First-principles data

| compound | space group | case | experiment | theory | remark | result |
|---|---|---|---|---|---|---|
| palmierite-type Ba3Nb2O8 | - | - | - | HSE06 | - | calculated min. direct gap 6.22 eV |
| NaCrVO5 | No. 15 | - | - | HSE06 | - | calculated min. direct gap 1.68 eV |
| C7H20ClO2PSi2 | P-1 | - | - | HSE06 | - | calculated min. direct gap 7.13 eV; calculated Eg^SOC 7.13 eV |
| Li4In6Se11 | No. 5 | - | - | HSE06 | - | calculated min. direct gap 2.06 eV |
| MnFeTe2 | No. 115 | - | - | HSE06 | - | calculated min. direct gap 2.02 eV; calculated Eg^SOC 1.56 eV |
| Fr3OI | No. 221 | - | - | HSE06 | - | calculated min. direct gap 0.93 eV |
| Na8As2S | No. 12 | - | - | HSE06 | - | calculated min. direct gap 0.92 eV |
| La2Zr2O5S2 | No. 139 | - | - | HSE06 | - | calculated min. direct gap 3.27 eV; calculated Eg^SOC 3.22 eV |
| Prussian blue analogue CsMnCr(CN)6 | - | - | - | HSE06 | - | calculated min. direct gap 3.16 eV |
| ZrSnO3 | R3m | - | - | r2SCAN | - | calculated min. direct gap 3.20 eV |
| Rb3GdSi2O7 | No. 194 | - | - | HSE06 | - | calculated min. direct gap 5.27 eV |
| Sr2InAlS5 | No. 36 | - | - | HSE06 | - | calculated min. direct gap 3.02 eV; calculated Eg^SOC 3.01 eV |
| KNd(SO4)2·H2O | No. 14 | - | - | HSE06 | 4f levels left out | calculated min. direct gap 7.53 eV |
| Ba7H12Cl2 | No. 174 | - | - | HSE06 | - | calculated min. direct gap 4.47 eV; calculated Eg^SOC 4.46 eV |
| thortveitite-type Ca2As2O7 | - | - | - | HSE06 | - | calculated min. direct gap 5.71 eV; calculated Eg^SOC 5.71 eV |
| AgNiF3 | No. 167 | - | - | HSE06 | - | calculated min. direct gap 4.17 eV |
| Tl2HgSiS4 | No. 121 | - | - | r2SCAN+rVV10 | - | calculated min. direct gap 1.43 eV; calculated Eg^SOC 1.18 eV |
| AgGeSiP3 | No. 8 | - | - | r2SCANh | - | calculated min. direct gap 0.48 eV; calculated Eg^SOC 0.38 eV; mass per unit volume 4.17 g/cm3; signed distance to the hull of all other phases (positive above) 23 meV per atom |
| normal spinel MgAl2O4 | - | - | - | PBEsol | - | calculated min. direct gap 5.21 eV |
| Na3LaU2Se6 | No. 12 | - | - | HSE06 | - | calculated min. direct gap 0.91 eV |
| C11H10Br2O2 | No. 2 | - | - | HSE06 | - | calculated min. direct gap 4.93 eV; calculated Eg^SOC 4.93 eV |
| ErBiCl6 | No. 5 | - | - | r2SCAN+rVV10 | 4f levels left out | calculated min. direct gap 4.50 eV |
| ordered W0.5Mo0.5Se1.5S0.5 | No. 187 | - | - | HSE06 | - | calculated min. direct gap 1.10 eV; calculated Eg^SOC 0.80 eV; calculated minimum vertical band gap in the presence of SOC 0.80 eV |
| WSiP3 | No. 156 | - | - | HSE06 | - | calculated min. direct gap 0.74 eV |
| Na4TiO4 | No. 2 | - | - | GW (G0W0@r2SCAN) | - | calculated min. direct gap 6.07 eV; quasiparticle residue at the top of the valence band 0.76; CBM quasiparticle weight Z 0.86 |
| Y2ZrO5 | No. 63 | - | - | HSE06 | - | calculated min. direct gap 5.94 eV |
| Ca3Zr2SnN6 | No. 12 | - | - | HSE06 | - | calculated min. direct gap 2.53 eV; calculated Eg^SOC 2.02 eV; calculated minimum vertical band gap in the presence of SOC 2.53 eV |
| Cu3TeS3Br | R3m | - | - | HSE06 | - | calculated min. direct gap 2.00 eV; calculated Eg^SOC 1.75 eV; calculated minimum vertical band gap in the presence of SOC 1.75 eV |
| CaAgTeBr | No. 166 | - | - | HSE06 | - | calculated min. direct gap 2.59 eV; calculated Eg^SOC 2.34 eV; calculated minimum vertical band gap in the presence of SOC 2.34 eV |
| Cd2MnSbO6 | No. 12 | - | - | r2SCAN+U | - | calculated min. direct gap 1.68 eV; calculated Eg^SOC 1.64 eV |
| La2MoO6 | No. 148 | - | La2MoO6 (I-42m): band gap = 3.65 eV (powder, absorption edge from reflection spectrum) | HSE06 | - | calculated min. direct gap 4.06 eV; calculated Eg^SOC 3.86 eV |
| Cs2AgVS4 | No. 70 | based on the r²SCAN-rVV10 crystal structure | - | PBE0 | - | calculated min. direct gap 3.33 eV |